melt-quenched amorphous SiAlOx (Si:Al = 80:20) by a learned potential → density ρ 2.248 g/cm^3, number of atoms per unit volume 67.382 atoms/nm³, ⟨CN_cation⟩ 4.016
Au₆Si₂O₇ (C2/m) by r2SCAN → density ρ 9.951 g/cm^3, mean distance to the closest neighbouring atom 1.830 angstrom, lattice parameter along the a axis 13.44 angstrom, lattice parameter b 10.18 angstrom, c 10.04 angstrom, interaxial angle β in the conventional cell 100.3 °
Cu₃AlAs₂ (Aem2) by r2SCAN+rVV10 → density ρ 6.69 g/cm^3, decomposition energy (negative if stable) 179 meV per atom, crystal binding energy relative to isolated atoms 3.73 eV atom⁻¹, DOS at the Fermi level 0.14 per eV per atom
Ca₄Bi₆O₁₃ (Amm2) by r2SCAN → density ρ 7.18 g/cm^3, decomposition energy (negative if stable) 4 meV per atom, crystal binding energy relative to isolated atoms 4.55 eV atom⁻¹
Li₈As₂Te (Immm) by r2SCAN → density ρ 3.04 g/cm^3, decomposition energy (negative if stable) 32 meV per atom, crystal binding energy relative to isolated atoms 2.77 eV atom⁻¹
Tm₂SnS₅ (Imm2) by r2SCAN → density ρ 5.04 g/cm^3, decomposition energy (negative if stable) 31 meV per atom
Ti₅Mn₄ (I4/mmm) by PBEsol → density ρ 6.40 g/cm^3, decomposition energy (negative if stable) 17 meV per atom, DOS at the Fermi level 1.06 per eV per atom
SrP₂Se₆ (P2₁) by r2SCAN → density ρ 4.05 g/cm^3, decomposition energy (negative if stable) 71 meV per atom, crystal binding energy relative to isolated atoms 3.23 eV atom⁻¹
Ba₃Ge₂B₆O₁₆ (P-1) by r2SCAN+rVV10 → density ρ 4.62 g/cm^3, decomposition energy (negative if stable) -11 meV per atom, crystal binding energy relative to isolated atoms 6.37 eV atom⁻¹
Cd₅Pb₃S₇Te (Cm) by HSE06 → density ρ 5.513 g/cm^3, mean distance to the closest neighbouring atom 2.596 angstrom, lattice parameter along the a axis 14.19 angstrom, lattice parameter b 8.696 angstrom, c 7.516 angstrom, interaxial angle β in the conventional cell 93.98 °
Ag2SnGeS4 (Ama2) by r2SCAN → density ρ 4.84 g/cm^3
Cu₃V₂O₈ (P-1) by r2SCAN+U → density ρ 5.07 g/cm^3, decomposition energy (negative if stable) 30 meV per atom [experimental value: density = 4.5 g/cm³ (mcbirneyite, calculated from X-ray cell)]
Sb3O3S (R-3) by r2SCAN → density ρ 5.47 g/cm^3, decomposition energy (negative if stable) 177 meV per atom, crystal binding energy relative to isolated atoms 3.63 eV atom⁻¹, DOS at the Fermi level 0.24 per eV per atom
IrSb₂O₅ (Pmmn) by r2SCAN+rVV10 → density ρ 8.40 g/cm^3, decomposition energy (negative if stable) 237 meV per atom, crystal binding energy relative to isolated atoms 4.56 eV atom⁻¹, DOS at the Fermi level 0.28 per eV per atom
melt-quenched amorphous ZnInWOx (Zn:In:W = 74:13:13) by r2SCAN+rVV10 (remark: a learned potential made the glass) → density ρ 6.11 g/cm^3
Ba₃HfO₅ (I-42m) by r2SCAN → density ρ 6.66 g/cm^3, crystal binding energy relative to isolated atoms 6.15 eV atom⁻¹
CoAl₄ (R-3m) by r2SCAN → density ρ 3.841 g/cm^3, mean distance to the closest neighbouring atom 2.583 angstrom, lattice parameter along the a axis 2.784 angstrom, c 32.25 angstrom, average Co-site bond length (6 nearest neighbors) 2.450 angstrom
Cs2Te (Fm-3m) by r2SCAN → density ρ 3.621 g/cm^3, mean distance to the closest neighbouring atom 3.884 angstrom, lattice parameter along the a axis 8.969 angstrom, average Te-site bond length (8 nearest neighbors) 3.884 angstrom [experimental value: Cs2Te (Pnma): density = 4.3 g/cm³ (pycnometric)]
ScRhGe (P-62m) by r2SCAN → density ρ 7.441 g/cm^3, mean distance to the closest neighbouring atom 2.613 angstrom, lattice parameter along the a axis 6.663 angstrom, c 3.840 angstrom, average Rh-site bond length (12 nearest neighbors) 2.841 angstrom [experimental value: a = 6.672, c = 3.794 Å]
CaCu5-type LaCo₅ by r2SCAN → density ρ 8.18 g/cm^3 [experimental value: density = 8.03 g/cm³ (X-ray density)]
SrGa5 (P6/mmm) by r2SCAN → density ρ 5.76 g/cm^3, decomposition energy (negative if stable) 139 meV per atom, crystal binding energy relative to isolated atoms 2.93 eV atom⁻¹, DOS at the Fermi level 0.46 per eV per atom
Ru₀.₅Co₀.₅Si (P2₁3), random mixed crystal by r2SCAN → density ρ 7.56 g/cm^3
Ag₂GeTe₂Se (Cc) by r2SCAN → density ρ 6.14 g/cm^3, decomposition energy (negative if stable) 19 meV per atom, crystal binding energy relative to isolated atoms 2.91 eV atom⁻¹
melt-quenched amorphous SiGeAlOx (Si:Ge:Al = 52:34:14) by r2SCAN+rVV10 (remark: a learned potential made the glass) → density ρ 2.89 g/cm^3